When Ag₄Zn₅ in I4/mmm, No. 139 is calculated with r2SCAN meta-GGA (remark: metallic, and in good metals electrons carry most of the heat), the electronic thermal conductivity from the Wiedemann–Franz law at 300 K is 130 W m-1 K-1, the K/G is 4.24, the longitudinal wave velocity is 3.89 km/s, the shear sound velocity is 1.65 km/s, the average sound velocity is 1.86 km/s, the TD is 223 K and the amorphous limit of the lattice thermal conductivity is 0.65 W m-1 K-1.

When the (111) surface plane of ReTi₂Zr₆ in C2/m, No. 12 is calculated with r2SCAN meta-GGA, the WF is 3.13 eV.

We ran r2SCAN+rVV10 on Ho₂O₂Se(0001) with a lanthanum dihydride (110) overlayer and found that its shortest interatomic distance across the interface is 2.22 angstrom and its interface dipole potential is -0.73 eV.

When Cs₂I₆Sn in Fm3̄m, No. 225 is calculated with HSE06 hybrid DFT, the formation energy is -1.02 eV/atom.

When C54 NbSi2 in Fddd is calculated with AM05, the mean atomic volume is 14.3 Å³ per atom. In experiments on NbSi2 (P6222), the volume is 14.60 Å³/atom (diffraction).

When Li2NiBr4 in Cmmm is calculated with r2SCAN+U, the formation energy is -1.28 eV/atom.

We ran r2SCAN meta-GGA on Pt2AgSn in P4/mmm and found that its silver electric field gradient (Vzz) is -9.04 ×10²¹ V/m², its ηQ(Ag) is 0.00, its tin electric field gradient (Vzz) is -5.74 ×10²¹ V/m² and its ηQ(Sn) is 0.00.

We ran r2SCAN meta-GGA on Cs2CaMgF6 in Fm-3m and found that its total (electronic + ionic) dielectric constant is 6.7.

When AsB₂N in P4̄m2, No. 115 (P = 4 GPa) is calculated with SG4, the lowest zone-centre optic mode frequency (negative when imaginary) is 294.0 cm^-1.

We ran DFT-LDA on Cl₃H₄NSn in R3, No. 146 (P = 3 GPa) and found that its lowest zone-centre optic mode frequency (negative when imaginary) is 52.95 cm^-1.

We ran r2SCAN+rVV10 on Ag₃Br₈In in C2/m, No. 12 and found that its formation energy is -0.55 eV/atom.

When a neutral missing palladium atom (site 4 of 4) in MgPd₈Pt₂ in P1̄, No. 2 (33-atom host supercell) is calculated with HSE06 hybrid DFT, the density of electronic states g(E) within roughly 0.4 eV on either side of the Fermi level is 0.899 states/eV per atom.

When a neutral hydrogen interstitial in Al₅Ir in I4/mcm, No. 140 (24-atom host supercell) is calculated with GGA-PBEsol, the density of electronic states g(E) within roughly 0.4 eV on either side of the Fermi level is 0.292 states/eV per atom.

When the Si₁₋ₓGeₓ (x = 0.3125)/Si₁₋ₓGeₓ (x = 0.1875) heterojunction grown on Si₀.₇₅Ge₀.₂₅(001) is calculated with HSE06+SOC, the CBO (second layer relative to the first layer) is -0.108 eV, the VBO (first layer relative to the second layer) is 0.106 eV, the calculated band gap Eg of the first layer is 1.009 eV and the calculated band gap Eg of the second layer is 1.007 eV.

We ran r2SCAN+rVV10 shifted to the HSE06 gap on LaS₆Sr₂U in P2₁/c, No. 14 and found that its calculated optical absorption onset relative to Eg is 0.51 eV, its threshold energy for direct absorption of 10 per micrometer is 3.44 eV, its α_direct at λ = 589 nm is 0.00 per μm and its limiting efficiency of a 0.5-micrometre-thick solar cell based on the direct absorption spectrum is 3.4 %.

When AsGaGe₄ in P3m1, No. 156 is calculated with r2SCAN meta-GGA, the modulus of rigidity (G) is 52 GPa and the Young's modulus of elasticity is 125 GPa.

When GeTe₄Ti in Cmc2₁, No. 36 is calculated with r2SCAN and r2SCAN+rVV10, the total (electronic + ionic) dielectric constant is 20.7.

We ran r2SCAN+U+rVV10 on ordered VOI₀.₅Br₀.₅ in Pmm2, No. 25 and found that its magnetization M is 0.00 μ_B/atom.

We ran r2SCAN+rVV10 with HSE06 band edges on arsenic telluride (100) with a tetragonal barium titanate (100) overlayer and found that its VBO (film relative to the substrate) is -2.02 eV and its CBO (film relative to the substrate) is 0.60 eV.

When Au₄In₂SbSn in Fmmm, No. 69 is calculated with r2SCAN meta-GGA, the Sb 5p orbital occupancy per atom is 3.3 and the occupied Sb 5p band centre relative to EF is -3.44 eV.

We ran r2SCAN+rVV10 on Ag₂GeHgSe₂Te₂ in C2, No. 5 and found that its formation energy is -0.15 eV/atom.

We ran HSE03 on CrMoN₂ in P4/mmm, No. 123 (P = 9 GPa) (remark: doubtful: the run may have ended in a false, metastable or unconverged electronic or spin state) and found that its magnetization M is 0.33 μ_B/atom.

When gallium antimonide (110) with a xenon(110) overlayer is calculated with r2SCAN+rVV10 with HSE06 band edges, the VBO (film relative to the substrate) is -3.76 eV and the CBO (film relative to the substrate) is 2.60 eV.

When Al₃TiZr₄ in Pmma, No. 51 is calculated with r2SCAN meta-GGA, the Zr-4d N(EF) per eV per Zr atom is 0.71, the Ti-3d N(EF) per eV per Ti atom is 0.56 and the Al-3p N(EF) per eV per Al atom is 0.22.